Simulation summary

1. Ba3PTe (P21/m, #11): HSE06 hybrid DFT computed band gap 0.0 eV
2. Cs4SnGe8 (P1, #1): HSE06 hybrid DFT computed band gap 2.1 eV
3. CsCaBr3 (P4/mbm): HSE06 hybrid DFT computed band gap 5.7 eV
4. Li3NiCoMnO6 (C2): r2SCAN0 computed band gap 4.7 eV
5. Mg2Pb3GeSn2S8 (C2/m): HSE06 hybrid DFT computed band gap 0.4 eV
6. KYSSe (R3m, #160): PBEsol+D3(BJ)+SOC computed band gap 1.7 eV
7. ZrAuIn (F-43m, #216): HSE06 hybrid DFT computed band gap 0.7 eV
8. Mn2AlB2 MAB phase: PBEsol+DMFT computed band gap 0.0 eV; vs measured: band gap 0 eV (metallic, no gap)
9. HfNbNi2 (P-1): r2SCAN meta-GGA computed band gap 0.0 eV
10. Rb3Np2S7 (Cmmm, #65): HSE06 hybrid DFT computed band gap 0.0 eV
11. Ba6Mg2In (Fmmm, #69): GGA-PBEsol computed band gap 0.0 eV
12. Bi4Te3O4 (Amm2, #38): HSE12+SOC computed band gap 0.0 eV
13. Th2N2S (P-3m1, #164): HSE06 hybrid DFT computed band gap 2.4 eV
14. tetragonal AgGaS2, -1.5% (001) biaxial strain: DD-r2SCANH computed band gap 2.6 eV; vs measured: unstrained AgGaS2 (I-42d): band gap 2.7 eV
15. PdNi4Cu4In3 (P3m1, #156), at 3 gigapascals: HISS computed band gap 0.0 eV
16. NbRuCoIr (F-43m, #216): HSE06 hybrid DFT computed band gap 0.0 eV
17. TiMo3S5Se3 (P3m1, #156): optPBE-vdW computed band gap 0.0 eV
18. Zn3BeSe4 (P-43m, #215): HSE06 hybrid DFT computed band gap 3.0 eV
19. Li3Hf9Ni3Pd5PtAl3Sn6 (Cm): HSE06 hybrid DFT computed band gap 0.8 eV
20. CuBe2GaSe4 (I-42m): HSE06 hybrid DFT computed band gap 2.8 eV
21. PbZn2Se2Te (P3m1, #156): r2SCAN0 computed band gap 1.8 eV
22. CaVO2 (R-3m, #166): HSE06 hybrid DFT computed band gap 3.3 eV